DFT-PBEsol predicts that CdY in Pm-3m has an average volume per atom of 25 Å^3/atom. Measurements on it find a volume of 25.72 Å³/atom (diffraction).
DFT-PBEsol gives hcp elemental cadmium in P63/mmc (at 3 gigapascals) an average volume per atom of 20 Å^3/atom. When Cd (P63/mmc) at ambient pressure is measured, the volume is 21.59 Å³/atom (diffraction).